Computed values

KHf2Te4 (C2/m) / r2SCAN+rVV10 / Hf 5d contribution to N(E_F) in states per eV per Hf atom: 0.98 / Te 5s contribution to N(E_F) in states per eV per Te atom: 0.004 / Te 5p contribution to N(E_F) in states per eV per Te atom: 0.098
Ca4GeTe5 (I4) / r2SCAN meta-GGA / softest optical mode frequency at q = 0 (negative if unstable): 52.07 1/cm
AuAsO4 (I-4) / HSE06 hybrid DFT / calculated bandgap: 3.73 eV
Pd3TiSe4 (P-43m) / r2SCAN+rVV10 / closest Ti–Se contact distance: 2.46 Å / closest Pd–Se contact distance: 2.48 Å
BaSbF (P2_1/m) / r2SCAN+rVV10 / Drude plasma frequency: 1.59 eV / rms band velocity at the Fermi level: 5.53 ×10⁵ m/s / product of resistivity and mean free path: 135 ×10⁻¹⁶ Ω m² / ω_p,min: 0.40 eV / maximum Drude plasma frequency: 2.43 eV / ρλ along the most favorable axis: 67.1 ×10⁻¹⁶ Ω m²
MgIrZn4 (P6/mmm) / r2SCAN meta-GGA / density of states at the Fermi level: 0.22 per eV per atom
CuPt-ordered InGaAs2 (R3m), (11-20)-oriented surface, terminated by InGaAs2 over InGaAs2, from the bulk band edges / HSE06 hybrid DFT / conduction band minimum below the vacuum level: 4.59 eV
MgCdTe2 (R3m), magnesium antisite on the cadmium site, defect formation energy minimized over growth conditions / r2SCAN+rVV10 with HSE06 band edges / defect formation enthalpy with the Fermi energy at midgap: 0.01 eV
Y8C3As2 (C2/m) / r2SCAN meta-GGA / density of states at the Fermi level: 0.47 per eV per atom
amorphous Fe68B26Zr6 / r2SCAN meta-GGA (remark: a learned potential made the glass) / mass density (ρ): 7.150 g/cm^3 / formation energy: -0.036 eV per atom
YAlF6 (Fm-3m), aluminum antisite on the yttrium site, defect formation energy minimized over growth conditions / r2SCAN with HSE06 band edges (remark: further charges may be stable) / defect formation enthalpy with the Fermi energy at midgap: 1.28 eV
Sr5Ca3Te8 (R-3m), temp. 600 K / r2SCAN+rVV10 / median mean free path Λ of thermal energy carriers: 16 nm / κ-weighted median phonon speed: 1.8 km s⁻¹ / median τ_ph (heat carriers): 8.3 ps
Ho3Rh2In4 (P-6), temperature: 300 / self-consistent phonons (a learned potential corrected by r2SCAN+rVV10, on DFT's structure as the potential relaxed it when warm) / static frequency of the softest supercell mode at 300 K from SCPH with an r2SCAN-corrected MLIP: 30 1/cm / static ω of the softest cell-doubling phonon (T = 300 K, SCPH, r²SCAN-corrected ML potential): 35 1/cm / static SCPH frequency of the lowest zone-center optical mode at 300 K using an r2SCAN-corrected MLIP: 73 1/cm / anharmonicity measure σ including zero-point motion at 300 K from SCPH with an r2SCAN-corrected potential: 0.21 / volume at 300 K from SCPH with an r2SCAN-corrected machine-learned potential: 21.95 Å3/atom / vibrational free energy F_vib at T = 300 K (SCPH, r²SCAN-corrected ML potential): -52.4 meV per atom
LaBe13 (Fm-3c) / r2SCAN meta-GGA / calculated bandgap: 0.00 eV [expt.: band gap 0 eV (a metal, no gap)]
TiZnB (P-3m1) / PBEsol+DMFT / largest persistent d-electron local moment in the paramagnet: 0.065 μ_B / maximum instantaneous local moment of a d shell: 1.614 μ_B / quasiparticle mass enhancement: 1.101
C10H8CdCl2N2 (Pban) / r2SCAN + SOC / hole-band spin splitting: 0.00 meV / α (VB spin splitting): 0.00 eV Å / SOC-induced conduction-band spin splitting: 0.00 meV / linear spin-splitting coefficient of the conduction band: 0.00 eV Å
h-BN, aluminum-for-boron substitution / r2SCAN+rVV10 with HSE06 band edges (remark: further charges may be stable) / donor level (1+/0) above E_v: 0.59 eV / donor level (1+/0) below E_c: 4.93 eV
La2Al7 (P-3m1) / r2SCAN meta-GGA / calculated bandgap: 0.00 eV
Ag2Zn3O4 (Pmmm) / r2SCAN meta-GGA / E_f: -1.11 eV per atom
jacutingaite (HgPt2Se3) / r2SCAN meta-GGA / imaginary part of the interband dielectric function at 0.5 eV: 45 / imaginary part of the interband dielectric function at 0.75 eV: 30 / imaginary part of the interband dielectric function at 1 eV: 17 / imaginary part of the interband dielectric function at 1.25 eV: 21 / imaginary part of the interband dielectric function at 1.5 eV: 17 / imaginary part of the interband dielectric function at 2 eV: 19
NiTeSe2 (R-3m) / r2SCAN meta-GGA / abs. cross section per particle volume (small sphere in water, 400–700 nm): 26 μm²/μm³ / abs. cross section per particle volume (small sphere in water, 700–1350 nm): 5.0 μm²/μm³
Ce(111)/TiSi-terminated Ti5Si3(10−11) stack / r2SCAN+rVV10 / interfacial work of separation: 2.96 J m-2 / work of adhesion (limited to the metal's work of cohesion): 2.87 J m-2 / equilibrium contact angle: 0 ° / interface spacing: 1.67 Å
largely disordered LaRu on amorphous Al2O3 with 4.5 O/nm² between them / r2SCAN with HSE06 band edges (remark: a learned potential made the glass; doubtful) / Schottky barrier to the valence band: 5.103 eV
BaF2 (P-62m) / r2SCAN meta-GGA / valence-band separation E_v1 − E_v2: 0.00 eV